With DFT (r2SCAN), we obtain for La4Zn2S (C2/m) a volume per atom of 29.6 Å³ per atom. With DFT (r2SCAN), we obtain for ordered Ta$_{0.5}$Nb$_{1.5}$Se (C2/m, no. 12) a volume per atom of 18.7 Å³ per atom. Calculations on the cesium rubidium mercury fluoride CsRb$_2$HgF$_5$ (I4/mcm, no. 140) with DFT (r2SCAN) yield a volume per atom of 21.3 Å³ per atom. Calculations on the Ca-Al compound Ca$_5$Al$_9$ (R$\bar{3}$m, no. 166) with DFT (r2SCAN) yield a volume per atom of 22.5 Å³ per atom. With SCAN, we obtain for ordered AlP$_{0.5}$Sb$_{0.5}$ (P3m1, no. 156) (under 2 GPa pressure) a volume per atom of 24.0 Å³ per atom. Calculations on Cd$_2$Zn$_3$S$_2$Te$_3$ (R3m, no. 160) with r2SCAN+D4 yield a volume per atom of 26.9 Å³ per atom. Calculations on B2 rhodium aluminide (Pm$\bar{3}$m, no. 221) (-2% equibiaxial strain in (110)) with rev-vdW-DF2 yield a volume per atom of 13.1 Å³ per atom. Calculations on the iron beryllium silicide FeBeSi (I4mm, no. 107) with DFT (r2SCAN) yield a volume per atom of 9.5 Å³ per atom. With DFT (r2SCAN), we obtain for the yttrium silver sulfide Y$_2$AgS (Cmcm, no. 63) a volume per atom of 23.1 Å³ per atom. With DFT (PBEsol), we obtain for copper germanium sulphide (Imm2, no. 44) (under uniaxial strain of -2.25% in the [010] direction) a volume per atom of 17.8 Å³ per atom. Calculations on K$_2$Na$_4$RaBa$_2$O$_6$ (P$\bar{3}$m1, no. 164) with r2SCAN+rVV10 yield a volume per atom of 18.4 Å³ per atom. With DFT (r2SCAN), we obtain for Mg2Y6N (Fm-3m) (-2.4% biaxial strain in the (001) plane) a volume per atom of 26.1 Å³ per atom. With DFT (PBEsol), we obtain for the Sc-Pd-Pb compound Sc$_2$Pd$_2$Pb (P4/mbm, no. 127) (+1.5% equibiaxial strain in (110)) a volume per atom of 19.3 Å³ per atom. Calculations on CsRb$_3$Tl$_2$Ag$_2$Te$_4$ (Pm, no. 6) with PBE0-1/3 yield a volume per atom of 39.5 Å³ per atom. With DFT (r2SCAN), we obtain for the titanium tantalum nitride TiTaN (P3m1, no. 156) a volume per atom of 12.8 Å³ per atom. With r2SCAN+rVV10, we obtain for C$_{34}$H$_{42}$Cl$_2$N$_2$ (P$\bar{1}$, no. 2) a volume per atom of 8.5 Å³ per atom. Calculations on Na2CaCoO4 (I-4) with r2SCAN+U yield a volume per atom of 12.7 Å³ per atom. Calculations on the Hf-Pt-Pd compound Hf$_4$PtPd (P4/mmm, no. 123) (under uniaxial strain of -1.2% in the [001] direction) with PET-OMAD-S (machine-learned potential) yield a volume per atom of 18.8 Å³ per atom. Calculations on the scandium manganese iridium silicide Sc$_2$MnIr$_3$Si$_4$ (P$\bar{4}$m2, no. 115) with DFT (r2SCAN) yield a volume per atom of 15.7 Å³ per atom. Calculations on the barium strontium bromide BaSr$_2$Br$_6$ (P$\bar{3}$1m, no. 162) with DFT (r2SCAN) yield a volume per atom of 40.4 Å³ per atom. With r2SCAN+rVV10, we obtain for In2As (P-3m1) a volume per atom of 24.9 Å³ per atom. In experiments on TaTe2 (C2/m) at ambient pressure, the volume is 26.32 Å³/atom (diffraction). With r2SCAN+D3(BJ), we obtain for tantalum(IV) telluride (R3m, no. 160) (under 6 GPa pressure) a volume per atom of 24.2 Å³ per atom. Calculations on Ba$_7$As$_3$N$_2$ (I4/mmm, no. 139) with PET-MAD-S 1.6 (machine-learned potential) yield a volume per atom of 32.4 Å³ per atom. With DFT (r2SCAN), we obtain for the titanium tin oxide Ti$_3$Sn$_2$O$_{10}$ (Pbcn, no. 60) a volume per atom of 11.3 Å³ per atom.